Formula & Space group & Functional & Result & expt. \\
\hline
NaAcOCl2 & P4/nmm & hybrid DFT (HSE06) & theoretical min. direct gap 5.96 eV; theoretical band gap including spin-orbit coupling 5.83 eV; theoretical smallest same-k valence-to-conduction gap with SOC 5.83 eV & - \\
MgSn$_2$Br$_6$ & C2/m, No. 12 & hybrid DFT (HSE06) & theoretical min. direct gap 3.37 eV; theoretical band gap including spin-orbit coupling 3.21 eV; theoretical smallest same-k valence-to-conduction gap with SOC 3.29 eV & - \\
SrTa$_2$N$_4$ & Pnma, No. 62 & hybrid DFT (HSE06) & theoretical min. direct gap 1.89 eV; crystal density 9.63 g/cm3; energy relative to competing phases -9 meV atom⁻¹ & - \\
Ba4Mn2TaSbO11F & I41md & hybrid DFT (HSE06) & theoretical min. direct gap 1.76 eV & - \\
Ca$_2$CdZnS$_4$ & I$\bar{4}$2m, No. 121 & hybrid DFT (HSE06) & theoretical min. direct gap 3.30 eV & - \\
C$_{16}$H$_{30}$N$_4$O$_2$S$_2$ & P$\bar{1}$, No. 2 & hybrid DFT (HSE06) & theoretical min. direct gap 3.92 eV; theoretical band gap including spin-orbit coupling 3.84 eV & - \\
RbAgCeF6 & P312 & DFT (r2SCAN) & theoretical min. direct gap 1.17 eV & - \\
Fr4Ca3H10 & I4/mmm & DFT (r2SCAN) & theoretical min. direct gap 3.18 eV; theoretical band gap including spin-orbit coupling 3.14 eV; theoretical smallest same-k valence-to-conduction gap with SOC 3.14 eV & - \\
C$_{10}$H$_8$FNO$_2$S & P$\bar{1}$, No. 2 & hybrid DFT (HSE06) & theoretical min. direct gap 5.15 eV; theoretical band gap including spin-orbit coupling 5.09 eV & - \\
CuScSnS$_3$ & Cmcm, No. 63 & hybrid DFT (HSE06) & theoretical min. direct gap 2.18 eV; theoretical band gap including spin-orbit coupling 1.54 eV; theoretical smallest same-k valence-to-conduction gap with SOC 2.17 eV & - \\
InGeSe & R-3m & DFT (r2SCAN) & theoretical min. direct gap 0.47 eV & - \\
PdTaBO$_6$ & P2$_1$/c, No. 14 & DFT (r2SCAN) & theoretical min. direct gap 0.89 eV & - \\
Tl$_5$Po$_2$Cl & I4/mcm, No. 140 & r2SCAN+rVV10 & theoretical min. direct gap 0.10 eV; theoretical band gap including spin-orbit coupling 0.00 eV & - \\
NaCa2Ni2V2O8(AsO4) & P21/c & r2SCAN+U & theoretical min. direct gap 3.14 eV & - \\
magnesium fluoride & Pa$\bar{3}$, No. 205 & GW (G₀W₀@r2SCAN) & theoretical min. direct gap 12.35 eV; QP renormalization factor Z$_{VBM}$ 0.83; quasiparticle residue at the bottom of the conduction band 0.90 & MgF2 (P42/mnm): band gap 12.4 eV (reflectance) \\
YCuTe$_2$ & P3m1, No. 156 & hybrid DFT (HSE06) & theoretical min. direct gap 2.20 eV; crystal density 5.94 g/cm3; energy relative to competing phases 19 meV atom⁻¹ & - \\